LiInTeCl2 (space group Pmn21)
functional: r²SCAN
atomic volume: 29.4 Å^3/atom

disilver telluride (space group P21/c)
functional: HSE06
atomic volume: 25.6 Å^3/atom
expt.: volume = 22.58 Å³/atom (295 K, diffraction)

zinc-blende gallium(III) antimonide (space group F-43m)
functional: PBE
atomic volume: 30.0 Å^3/atom

Na2DyInSe4 (space group R-3m)
functional: r2SCAN+rVV10
atomic volume: 24.3 Å^3/atom

LiGa2IBr6 (space group C2)
functional: r2SCAN+rVV10
atomic volume: 35.9 Å^3/atom

LiAsTe2 (space group R-3m)
functional: r2SCAN+rVV10
atomic volume: 25.3 Å^3/atom

Pb2InI5 (space group I4/mcm)
functional: r2SCAN+rVV10
atomic volume: 37.0 Å^3/atom

α-silver gallate
functional: HSE06
atomic volume: 12.0 Å^3/atom
expt.: AgGaO2 (Pna21): volume = 13.59 Å³/atom (293 K, diffraction)

V3BiSb (space group R-3m), -0.5% biaxial strain parallel to (0001)
functional: PBEsol
atomic volume: 17.6 Å^3/atom

antifluorite dirubidium selenide (space group Fm-3m)
functional: LDA
atomic volume: 39.3 Å^3/atom
expt.: volume = 42.97 Å³/atom (diffraction)

AlTiCN (space group R3m)
functional: r²SCAN
atomic volume: 9.4 Å^3/atom

Nb5W (space group P2/m)
functional: r²SCAN
atomic volume: 17.6 Å^3/atom